DFT results

tetragonal Ca4MgPd5 (space group P4/mmm, No. 123) was studied in r²SCAN, where its bulk modulus equals 66 GPa.

rhombohedral RaSr7Al12O24Se2 (space group R3m, No. 160) was studied in r²SCAN, where its bulk modulus equals 82 GPa.

Within r²SCAN, hexagonal SmAgSi (space group P-62m, No. 189) is found to have a bulk modulus of 89 GPa.

C4H14Br2N2 (space group P21/c) was studied in r2SCAN+rVV10, where its bulk modulus equals 16 GPa.

tetragonal BiFeO4 (space group I4_1md, No. 109) was studied in r2SCAN+U, where its bulk modulus equals 169 GPa.

Within r²SCAN, cubic Mg3GaN (space group Pm-3m, No. 221) is found to have a bulk modulus of 81 GPa.

monoclinic Ba6IrPd (space group C2/m, No. 12) was studied in r2SCAN+rVV10, where its bulk modulus equals 13 GPa.

AgHg2AlTe4 (space group I-42m) was studied in r²SCAN, where its bulk modulus equals 43 GPa.

monoclinic silver diphosphide (AgP2) (space group P2_1/c, No. 14) was studied in r²SCAN, where its bulk modulus equals 72 GPa.

monoclinic Li4ScIn3Te8 (space group C2/m, No. 12) was studied in GGA-PBEsol, where its bulk modulus equals 42 GPa.

Experimentally, HfO2 (P21/c) has a bulk modulus of 195 GPa (X-ray diffraction under pressure). monoclinic HfO2 (space group P21/c) was studied in r²SCAN, where its bulk modulus equals 207 GPa.

Within GGA-PBEsol, orthorhombic MgHg4SeTe4 (space group Imm2, No. 44) is found to have a bulk modulus of 42 GPa.